Q: What does r²SCAN give for Li$_{4}$SeO$_{5}$ (space group C2/c) (at T = 300 K)?
A: The lattice component of thermal conductivity (κ$_{l}$) is 8.2 W/mK, the monoisotopic lattice thermal conductivity is 8.3 W/mK, the phonon thermal conductivity for a grain size of 100 nm is 5.4 W/mK, the phonon thermal diffusivity is 2.7 mm²/s, the isochoric heat capacity per unit volume is 3.03 MJ/(m³ K) and the heat-capacity-weighted phonon–phonon linewidth in per cent of frequency is 2.7.

Q: What does r²SCAN give for ScRu2Ge2 (space group I4/mmm)?
A: The theoretical density is 7.74 g cm⁻³, the formation energy with respect to competing phases is 75 meV atom⁻¹, the cohesive energy (E$_{coh}$) is 5.42 eV per atom and the density of states at the Fermi energy is 0.51 per eV per atom.

Q: What does r²SCAN give for inverse Heusler RhFe$_{2}$Si?
A: The reflectance at 450 nm is 45 %, the reflectance at 550 nm is 59 %, the reflectance at 633 nm is 63 % and the reflectance at 650 nm is 62 %.

Task: estimate the r2SCAN+rVV10 result for Ta2NbTe6 (space group C2/m).
Answer: imaginary part of the dielectric constant due to interband transitions at 0.5 eV 39, imaginary part of the dielectric constant due to interband transitions at 0.75 eV 26, imaginary part of the dielectric constant due to interband transitions at 1 eV 15, imaginary part of the dielectric constant due to interband transitions at 1.25 eV 10, imaginary part of the dielectric constant due to interband transitions at 1.5 eV 9.9 and imaginary part of the dielectric constant due to interband transitions at 2 eV 12

Q: What does r²SCAN give for LiRhSe2 (space group R-3m)?
A: The theoretical bandgap is 0.9 eV.

Q: What does r²SCAN give for RhMg$_{2}$Te (space group Cmcm)?
A: The λ$_{dip}$ (reflectance) is 500 nm and the reflectivity at the dip wavelength is 32 %.

Q: What does r2SCAN+rVV10 give for zinc-blende CuCl (space group F-43m)?
A: The formation energy is -0.6 eV per atom.
Experimentally, it has a formation enthalpy of -137.2 kJ/mol, or -0.711 eV/atom (nantokite, 298 K).

Task: estimate the r2SCAN+U+rVV10 result for the (100) surface of Mn(OH)Cl (space group Pnma) (ending in OHCl over Mn, from the bulk band edges).
Answer: surface ionization potential (IP) 6.3 eV

Task: estimate the M06-SX result for ZnRuTi$_{2}$ (space group P4/mmm) (+2% axial strain in the [001] direction).
Answer: theoretical bandgap 0.0 eV

Task: estimate the r2SCAN+rVV10 result for C$_{30}$H$_{26}$Co$_{3}$O$_{16}$ (space group P-1).
Answer: shortest H–O bond length 0.97 angstrom, shortest H–C bond length 1.08 angstrom, shortest C–O bond length 1.23 angstrom, nearest-neighbour spacing d(C–C) 1.38 angstrom and shortest Co–O bond length 2.02 angstrom

Q: What does r²SCAN give for AlNi$_{2}$Tb$_{2}$ (space group Immm)?
A: The imaginary part of the dielectric constant due to interband transitions at 0.5 eV is 69, the imaginary part of the dielectric constant due to interband transitions at 0.75 eV is 46, the imaginary part of the dielectric constant due to interband transitions at 1 eV is 35, the imaginary part of the dielectric constant due to interband transitions at 1.25 eV is 33, the imaginary part of the dielectric constant due to interband transitions at 1.5 eV is 23 and the imaginary part of the dielectric constant due to interband transitions at 2 eV is 19.

Task: estimate the r²SCAN result for Sn$_{4}$Pd$_{6}$Sr (space group P-6m2).
Answer: imaginary part of the dielectric constant due to interband transitions at 3 eV 10 and imaginary part of the dielectric constant due to interband transitions at 5 eV 6.6

Q: What does r2SCAN+rVV10 give for In2S3 (space group I41/amd) (no spin)?
A: The V/N is 24 A^3/atom.
Measurements on In2S3 (I41/amd) find a volume of 23.49 Å³/atom (293 K, diffraction).

Q: What does r2SCAN with HSE06 band edges give for the AgPt–SiO$_{2}$ interface (remark: a learned potential made the glass; doubtful)?
A: The p-type barrier height is 5.16 eV.

Task: estimate the HSE06 + SOC result for holes in the valence band of KOH (caustic potash) (space group P2$_{1}$/c).
Answer: Seebeck coefficient α for a doping density of 1e+18/cm³ at 600 K 735 μV/K, Seebeck coefficient α for a doping density of 1e+19/cm³ at 600 K 537 μV/K, Seebeck coefficient α for a doping density of 1e+20/cm³ at 600 K 338 μV/K and Seebeck coefficient α for a doping density of 1e+21/cm³ at 600 K 143 μV/K

Q: What does r²SCAN give for Sn$_{3}$Ni$_{2}$Ca$_{3}$ (space group Cmcm)?
A: The modulus of rigidity is 29.9 GPa, the Young modulus is 77.0 GPa, the lateral contraction ratio ν is 0.29, the theoretical density is 5.30 g cm⁻³, the bulk modulus B is 59.1 GPa and the universal anisotropy is 0.12.

Q: What does r2SCAN shifted to the HSE06 gap give for K3Eu(PO4)2 (space group P21/m)?
A: The direct-transition absorption onset at α = 1 × 10⁴ cm⁻¹ is 2.90 eV, the theoretical energy difference ΔE (absorption onset minus band gap) is 0.06 eV, the direct-transition absorption onset at α = 10 × 10⁴ cm⁻¹ is 3.00 eV, the direct absorption coefficient at 589 nm is 0.00 per μm and the ideal solar conversion efficiency of a 0.5 micron thick PV cell without phonon-assisted absorption is 5.8 %.

Q: What does r2SCAN+rVV10 give for SnUIn$_{2}$Se$_{4}$ (space group P2/m)?
A: The magnetic moment is 0.0 μB/atom.

Task: estimate the r²SCAN result for Fe$_{10}$Si (space group C2/m).
Answer: modulus of rigidity 80.5 GPa, Young modulus 211 GPa, lateral contraction ratio ν 0.31, theoretical density 7.67 g cm⁻³, bulk modulus B 183 GPa and universal anisotropy 1.5

Task: estimate the EAM (force field) result for FePt3Ni4 (space group Immm) (remark: without LO-TO splitting).
Answer: ω$_{max}$(Γ) 264 cm⁻¹

Task: estimate the HSE06 result for In3GaAlAs5 (space group Cm).
Answer: formation energy -0.4 eV per atom

Task: estimate the r2SCAN+rVV10 and r2SCAN result for ZnMg$_{2}$Te$_{3}$ (space group Cc) (remark: signs depend on the cell's orientation).
Answer: piezoelectric modulus d$_{11}$ 1.7 pC/N, piezoelectric modulus d$_{12}$ -1.8 pC/N, piezoelectric modulus d$_{13}$ 0.1 pC/N, piezoelectric modulus d$_{15}$ 2.1 pC/N, piezoelectric modulus d$_{24}$ 2.1 pC/N and piezoelectric modulus d$_{26}$ -3.3 pC/N

Task: estimate the HSE06 result for S vacancy in SrAgSF (space group P4/nmm) (remark: further charges may be stable; The perfect crystal gains by a distortion that a defect or a carrier set off in another calculation, so it is probably unstable at 0 K, and these numbers are for the undistorted form).
Answer: ε(+1/+2) − E$_{v}$ 0.95 eV, E$_{c}$ − ε(+1/+2) 1.37 eV, ε(0/+1) − E$_{v}$ 0.98 eV and E$_{c}$ − ε(0/+1) 1.34 eV

Task: estimate the r2SCAN+rVV10 result for PdTl$_{2}$I$_{2}$Br$_{2}$ (space group Pmm2).
Answer: formation energy -0.6 eV per atom